[HSE] KTl2InF4 (Pm, No. 6): calculated smallest direct gap = 3.099 eV
[HSE] scheelite scandium vanadate, -1.5% (001) biaxial strain: calculated smallest direct gap = 4.169 eV, energy relative to the unstrained cell = 5.319 meV/atom, mean in-plane stress, positive in tension = -5.618 GPa [lab value: unstrained ScVO4 (I41/amd): optical gap 3.49 eV (77 K, lowest band of the luminescence excitation spectrum)]
[DD-RSH-CAM+SOC] MgCdZn2Te4 (P-42m, No. 111): calculated smallest direct gap = 2.246 eV
[HSE06+D3] C4H10Cl2N10Zn (C2/c, No. 15), +1.2% (001) biaxial strain: calculated smallest direct gap = 5.758 eV, energy relative to the unstrained cell = 0.366 meV/atom, mean in-plane stress, positive in tension = 0.293 GPa
[GLLB-SC] Li2PbGeS4 (I-42m, No. 121), uniaxial [001] strain of +1.2%: calculated smallest direct gap = 3.969 eV
[GGA-PBEsol] In5AlP6 (Pm), +2.25% biaxial strain in the (010) plane, other dimensions held: calculated smallest direct gap = 0.540 eV
[HSE] LiIrSe2 (R-3m): calculated smallest direct gap = 1.913 eV, hole mass (harmonic mean over directions) = 1.166 m_e, shear modulus (Hill average) = 27.05 GPa, Young's modulus (Hill average) = 70.92 GPa, elastic constant C11 = 161.1 GPa, elastic constant C12 = 60.29 GPa
[GGA-PBEsol] Mg3In2O6 (R3m, No. 160): calculated smallest direct gap = 1.621 eV
[r2SCAN+D3(BJ)] MgAl2SnO6 (P-3m1, No. 164), at p = 1.5 GPa: calculated smallest direct gap = 0.544 eV
[GGA-PBEsol] Ba2SrPbTe4 (P2/m, No. 10): calculated smallest direct gap = 1.737 eV
[HSE06@PBE] montroydite (mercury(II) oxide), uniaxial [100] strain of +1.5%: calculated smallest direct gap = 2.556 eV
[r²SCAN] SiTiN2O (I4mm): calculated smallest direct gap = 2.460 eV
[DFT-LDA] C6Cl2N4S2 (P21/c), at 6 GPa: calculated smallest direct gap = 1.095 eV
[HSE06+D3] C12H12S4 (C2/m, No. 12), at p = 4.5 GPa: calculated smallest direct gap = 3.025 eV
[DD-r2SCANH] C12O12Ru4S4 (I-43m), at 3 GPa: calculated smallest direct gap = 4.605 eV
[HSE] Sr3In2As4 (C2/m), (110) surface, 12.1 Å film: calculated smallest direct gap = 1.416 eV
[rev-vdW-DF2] delafossite LaCuO2, +2.4% (0001) biaxial strain: calculated smallest direct gap = 2.472 eV
[r²SCAN] GeO2 (germania) (Pna21, No. 33), uniaxial [100] strain of -1%: calculated smallest direct gap = 4.513 eV [lab value: unstrained GeO2 (rutile, P42/mnm): band gap 4.68 eV]
[N12-SX] B3 beryllium telluride, uniaxial [001] strain of -0.75%: calculated smallest direct gap = 4.377 eV [lab value: unstrained BeTe (F-43m): smallest direct gap 4.1 eV (298 K)]
[MVS] Ba3Cu2Cd2As4 (P-3m1, No. 164): calculated smallest direct gap = 1.076 eV
[QSGW] BaPdO3 (P63mc, No. 186), uniaxial [11-20] strain of +2.4%: calculated smallest direct gap = 4.216 eV
[HISS] C18H12N6NiS4 (P-1, No. 2), at p = 3 GPa: calculated smallest direct gap = 2.281 eV
[HSE] In5Ga2BN8 (P3m1): calculated smallest direct gap = 0.780 eV
[DFT-LDA] C8H8O2Te2 (P-1, No. 2): calculated smallest direct gap = 0.761 eV
[evGW@r2SCAN] H4GeNCl3 (R3, No. 146), at p = 2 GPa: calculated smallest direct gap = 2.859 eV
[DD-r2SCANH] ZnGa2Te4 (zinc gallium telluride) (P-42m, No. 111), using the ZnAl2Te4 cell parameters: calculated smallest direct gap = 1.533 eV [lab value: unstrained ZnGa2Te4 (defect chalcopyrite, I-4): band gap 1.35 eV (298 K, structure assignment uncertain)]
[r2SCANh] MgAgAlSe3 (Cm, No. 8), uniaxial [010] strain of -3%: calculated smallest direct gap = 1.997 eV
[HSE] K2SrMg2S4 (C2/m, No. 12): calculated smallest direct gap = 3.634 eV
[HSE] YHOSe (P21/m, No. 11), -1.5% (001) biaxial strain: calculated smallest direct gap = 3.669 eV, energy relative to the unstrained cell = 3.254 meV/atom, mean in-plane stress, positive in tension = -2.091 GPa
[vdW-DF-cx] Ga3Se2S (P3m1), at 2 GPa: calculated smallest direct gap = 0.969 eV
[DFT-LDA] Cd2Mg5O7 (R3m, No. 160): calculated smallest direct gap = 0.314 eV
[SCAN] LaSO (Cmce, No. 64), -3.6% biaxial (010) strain at constant perpendicular cell length: calculated smallest direct gap = 2.512 eV